Computed values

tetragonal NaCa₂PO (P4/mmm)
functional: PBEsol
E_f: -1.65 eV/atom

rhombohedral CaB₂GeO₆ (R-3)
functional: PBEsol
E_f: -2.47 eV/atom

monoclinic indium selenide (InSe) (C2/m)
functional: r²SCAN+rVV10
E_f: -0.62 eV/atom
observed: InSe (R3m): formation enthalpy -118 kJ/mol, or -0.6114 eV/atom (powder, 298 K, standard enthalpy from Barin's thermochemical tables)

FeBiTe (P21/c)
functional: PBEsol
E_f: -0.10 eV/atom

BaSnI4 (C2/m)
functional: r²SCAN+rVV10
E_f: -1.24 eV/atom

Sn3S4 (R-3m)
functional: r²SCAN+rVV10
E_f: -0.43 eV/atom

RbScSeS (Pm), 3 + 3 superlattice
functional: r2SCAN
E_f: -1.92 eV/atom

monoclinic SnGe₂Se₆ (C2/m)
functional: LDA
E_f: -0.21 eV/atom